First-principles data

powellite (CaMoO₄), (100) plane strained biaxially by +0.8%; BEEF-vdW; volume: 13.9 A^3/atom; vs experiment: unstrained CaMoO4 (I41/a): volume = 12.99 Å³/atom (298 K, diffraction)
orthorhombic BaP [Pbca, no. 61], calculated at 300 K; r²SCAN+rVV10; cubic-to-harmonic force ratio in percent at classical thermal displacements: 21; percent 4-phonon contribution to τ⁻¹ of heat-carrying phonons: 7; coherence contribution to lattice thermal conductivity in percent: 4
KIrSe2 [R-3m]; MACE-MPA-0 (machine-learned potential) (remark: without LO-TO splitting); top zone-centre optical mode: 201 cm-1
orthorhombic La₆InSn₃ [Pmm2, no. 25]; PET-MAD-S 1.6 (machine-learned potential); frequency of the lowest Γ-point optical mode (negative values denote imaginary frequencies): -32.18 cm-1
monoclinic Co₅Ir₃ [C2/c, no. 15]; r²SCAN; Co 3d PDOS per atom integrated over occupied states: 7.7; centre of gravity of the occupied Co 3d states with respect to the Fermi energy: -2.68 eV; Ir 5d PDOS per atom integrated over occupied states: 8.0; centre of gravity of the occupied Ir 5d states with respect to the Fermi energy: -3.69 eV
B8 MgTe, under +1.5% shear between [11̄00] and [112̄0]; GGA-PBEsol; frequency of the lowest Γ-point optical mode (negative values denote imaginary frequencies): 93.80 cm-1; ε∞ (isotropic average): 9.043; direction-averaged n(0): 3.007
rhombohedral CsPb₂PuO₆ [R3, no. 146]; HSE; calculated E_gap: 2.43 eV
Cs2Rb2HgSb2 [R-3m]; r²SCAN+rVV10; Sb 5s PDOS per atom integrated over occupied states: 1.8; band center ε_5s − E_VBM of occupied Sb states: -7.85 eV; Sb 5p PDOS per atom integrated over occupied states: 4.6; band center ε_5p − E_VBM of occupied Sb states: -0.64 eV
BAs (001)–W interface; r²SCAN with HSE06 band edges (remark: this method failed a lab check: a barrier's change between two contacts on one III–V crystal; this method failed a lab check: a barrier's change between two nitrides or other such compounds on Si or Ge); electron barrier height: 1.24 eV; hole barrier height: 0.52 eV
MgCr4S8 [F-43m]; r²SCAN; color coordinate L*: 60; a* (CIELAB colour): -3; CIE 1976 b* coordinate: -6; chroma in the CIE L*a*b* colour space: 7
tetragonal La₂Cu₂O₅ [P4₂/m, no. 84], Hf(La) defect, 1 of 8 replaced; MS1 (remark: doubtful: it includes the strain energy of another functional's geometry); substitution energy: 0.23 eV
Pb15VS48 [P1]; r²SCAN+rVV10; B0: 18 GPa